Task: estimate the r²SCAN result for OsSeS (space group P213).
Answer: density ρ 10.21 g/cm^3, energy above the convex hull of competing phases 20 meV atom⁻¹ and cohesive energy (E_coh) 4.90 eV per atom

As measured, Cu6Hg3As4S12 (R3) has a density of 5.5 g/cm³ (aktashite, experimental density).
Q: What does HSE give for Cu6Hg3As4S12 (space group R3)?
A: The theoretical smallest direct band-gap energy Eg,dir is 1.29 eV, the density ρ is 5.33 g/cm^3 and the energy above the convex hull of competing phases is -7 meV atom⁻¹.

Task: estimate the r²SCAN result for KNiMnS2 (space group P4/nmm).
Answer: volume 19.6 Å³ per atom

Task: estimate the r²SCAN result for CuNbS2 (space group P63mc).
Answer: volume 16.4 Å³ per atom

Task: estimate the r²SCAN result for ZrCuSiAs-type LaZnAsO.
Answer: density ρ 6.43 g/cm^3, energy above the convex hull of competing phases -132 meV atom⁻¹ and cohesive energy (E_coh) 4.86 eV per atom

Task: estimate the MACE-MPA-0 (machine-learned potential) result for RuGe2 (space group I4/mmm) (remark: without LO-TO splitting).
Answer: highest Γ-point phonon frequency 200 cm-1

Task: estimate the r²SCAN result for Si3ON3H (space group Pm).
Answer: total magnetic moment per atom 0.00 Bohr magnetons per atom

Experimentally, BaRuO3 (Pm-3m) has a saturation moment per atom of 0.16 μB (3C cubic perovskite).
Q: What does r²SCAN give for cubic BaRuO3?
A: The total magnetic moment per atom is 0.43 Bohr magnetons per atom.

Q: What does GW (G0W0 from PBE) give for Na2O (space group Fm-3m)?
A: The theoretical Eg is 3.66 eV.

Task: estimate the r²SCAN result for Ag2CrO5 (space group C2/m).
Answer: theoretical Eg 0.00 eV

Q: What does PBEsol+DMFT at 600 K with a fixed double counting give for Sr2CuO2Cl2 (space group I4/mmm) (double counting: fixed, kelvin: 600)?
A: The minimum of the magnetic-ion character at the VBM and at the CBM (DMFT, 0 if gapless or if the gap is set by a wide band) is 0.0 %.

Q: What does optB86b-vdW give for SrHF (space group P-62m)?
A: The density ρ is 3.97 g/cm^3 and the energy above the convex hull of competing phases is 25 meV atom⁻¹.

Experiment gives CdF2 (Fm-3m) a smallest direct gap of 8.7 eV.
Task: estimate the GW (G0W0 from PBE) result for CdF2 (space group P42/mnm).
Answer: theoretical lowest direct bandgap 5.624 eV

Q: What does r2SCAN+rVV10 give for Fe3Pt2Al (space group Cmmm)?
A: The density ρ is 12.07 g/cm^3, the energy above the convex hull of competing phases is 92 meV atom⁻¹, the cohesive energy (E_coh) is 5.53 eV per atom and the DOS at the Fermi level is 0.45 per eV per atom.

Q: What does r²SCAN give for ScAuBe (space group Pnma)?
A: The total magnetic moment per atom is 0.00 Bohr magnetons per atom.

Q: What does PBEsol+D3 give for zinc blende AlAs (space group F-43m) (-3.6% strain applied along the [110] axis)?
A: The orientationally averaged effective hole mass (harmonic average) is 0.233 m0.